Simulation summary

[an estimate of Ce³⁺'s light (r²SCAN+U ΔSCF and a learned potential's force constants)] tetragonal YOF: estimated Stokes shift of Ce³⁺ = 0.12 eV, estimated width of each of Ce³⁺'s two emission bands at 300 K = 150 meV
[an estimate of Ce³⁺'s light (r²SCAN+U ΔSCF and a learned potential's force constants)] YAG (Y3Al5O12) [No. 230]: estimated Stokes shift of Ce³⁺ = 0.27 eV, estimated width of each of Ce³⁺'s two emission bands at 300 K = 225 meV
[an estimate of Ce³⁺'s light (r²SCAN+U ΔSCF and a learned potential's force constants)] X1-La2SiO5: estimated Stokes shift of Ce³⁺ = 0.16 eV, estimated width of each of Ce³⁺'s two emission bands at 300 K = 164 meV
[an estimate of Ce³⁺'s light (PBEsol ΔSCF and a learned potential's force constants)] gamma-Ca2SiO4 [No. 62], site: Ca2: estimated Stokes shift of Ce³⁺ = 0.31 eV, estimated width of each of Ce³⁺'s two emission bands at 300 K = 235 meV